DFT results

TiW7 (P4/mmm) | r2SCAN meta-GGA | mean atomic volume: 15.8 Å^3/atom
CaMg2Ag2 (I4/mmm) | DFT (PBEsol) | mean atomic volume: 22.8 Å^3/atom
Y8CAs4S3 (R-3m) | r2SCAN meta-GGA | mean atomic volume: 22.3 Å^3/atom
TiNb<sub>3</sub>S<sub>4</sub>Se<sub>4</sub> (P3m1, #156) | r2SCAN+D3(BJ) | mean atomic volume: 21.0 Å^3/atom
Hf-Rh-Pt-Zn compound HfRhPtZn (I-4m2, #119) | DFT (PBEsol) | mean atomic volume: 15.4 Å^3/atom
ScCo2GeC (Cmcm) | r2SCAN meta-GGA | mean atomic volume: 12.5 Å^3/atom
Mg-Co-Ni-Zn compound Mg<sub>2</sub>CoNi<sub>2</sub>Zn<sub>5</sub> (P4/mbm, #127) | r2SCAN meta-GGA | mean atomic volume: 14.0 Å^3/atom
In<sub>2</sub>AlNAs<sub>2</sub> (P3m1, #156) | HSEsol | mean atomic volume: 21.2 Å^3/atom
europium vanadium nickel arsenide (EuVNiAs<sub>2</sub>) (I-4m2, #119) | PBEsol+U | mean atomic volume: 18.4 Å^3/atom
Tl2SiF6 (Fm-3m) | r2SCAN meta-GGA | mean atomic volume: 16.7 Å^3/atom
MgTe (F-43m) | DFT-LDA | mean atomic volume: 33.1 Å^3/atom [expt.: MgTe (P63mc): volume = 32.42 Å³/atom (diffraction)]
mercury zinc telluride (HgZnTe<sub>2</sub>) (P3m1, #156) | Stillinger-Weber (force field) | mean atomic volume: 30.9 Å^3/atom
SrBi<sub>2</sub>O(BO<sub>3</sub>)<sub>2</sub> (P6<sub>3</sub>/m, #176) | r2SCAN+rVV10 | mean atomic volume: 12.8 Å^3/atom
ZrTi3Zn2N2 (Pm) | r2SCAN meta-GGA | mean atomic volume: 13.7 Å^3/atom
Na3VCl6 (C2) | r2SCAN+U+rVV10 | mean atomic volume: 23.7 Å^3/atom
Cs<sub>2</sub>RbSbF<sub>6</sub> (Fm-3m, #225) | HSE06 hybrid DFT | mean atomic volume: 23.3 Å^3/atom
Sr-Ca-Co compound SrCa<sub>3</sub>Co (P2<sub>1</sub>/m, #11) | r2SCAN meta-GGA | mean atomic volume: 38.5 Å^3/atom
Li2GaH5 (I41/amd) | r2SCAN meta-GGA | mean atomic volume: 10.4 Å^3/atom
CsTlOs2O8 (P-1) | r2SCAN+rVV10 | mean atomic volume: 16.6 Å^3/atom
TlCuHfSeS2 (Cmcm) | r2SCAN meta-GGA | mean atomic volume: 22.7 Å^3/atom
Ga<sub>6</sub>PAs<sub>5</sub> (C2, #5), +2% uniaxial strain along [100] | GFN1-xTB (tight binding) | mean atomic volume: 23.9 Å^3/atom
Hf3RhIrCuAl3 (P-6, #174) | r2SCAN meta-GGA | mean atomic volume: 16.6 Å^3/atom
Th-Zn-Ga compound Th<sub>4</sub>ZnGa<sub>3</sub> (Amm2, #38) | r2SCAN meta-GGA | mean atomic volume: 25.7 Å^3/atom
Pd-Ag-Zn-Hg compound Pd<sub>4</sub>Ag<sub>2</sub>ZnHg (Pmmm, #47), 3 + 3 superlattice | DFT (PBEsol) | mean atomic volume: 15.5 Å^3/atom